CaSeO3 (P21/c), P substituting for O (site 2 of 3), 1 in 24 | SOGGA (remark: doubtful: it includes the strain energy of another functional's geometry) | ΔE_sub: 5.59 eV
Hf2FeIr2CuGa2 (P-4m2) | r2SCAN | B0: 180 GPa
(10-13)-oriented N3PTi4 surface (#194) | r2SCAN | surface energy: 2.02 J m⁻²
C2NTi8 (#12) | r2SCAN | 44 component of the elastic stiffness tensor in Voigt notation: 88.4 GPa | 55 component of the elastic stiffness tensor in Voigt notation: 92.4 GPa | 66 component of the elastic stiffness tensor in Voigt notation: 59.9 GPa | 15 component of the elastic stiffness tensor in Voigt notation: -8.6 GPa | 25 component of the elastic stiffness tensor in Voigt notation: 5.9 GPa | 35 component of the elastic stiffness tensor in Voigt notation: -4.1 GPa
antiperovskite tetracobalt nitride, (111)-plane biaxial strain: +1.5% | r2SCAN+rVV10 | mean density of states in a window of roughly ±0.2 eV centred on EF: 0.896 states/eV per atom | spin polarization near the Fermi level: -77.76 % | largest atomic spin magnetic moment: 2.107 μB | E(ε) − E(0): 3.963 meV atom⁻¹ | average in-plane normal stress (+ tensile, − compressive): 4.595 GPa; vs lab value: Co4N (Pm-3m): ordered moment = 1.48 μB (film, for Co, 300 K, XMCD)
N12NbY5Zr6 (#123) | PBEsol | elastic shear modulus: 145 GPa | E-modulus: 356 GPa
La3Mn2N3Si2 (#139) | r2SCAN | fractional change in magnetic moment per fractional change in volume: 1.93 | modulus of hydrostatic compression: 113 GPa
MgZnTe2 (Pmn21) | r2SCAN+rVV10 shifted to the HSE06 gap | refractive index along the a axis at 589 nm: 2.68 | refractive index along the b axis at 589 nm: 2.66 | real part of the refractive index for E ∥ c at 589 nm: 2.70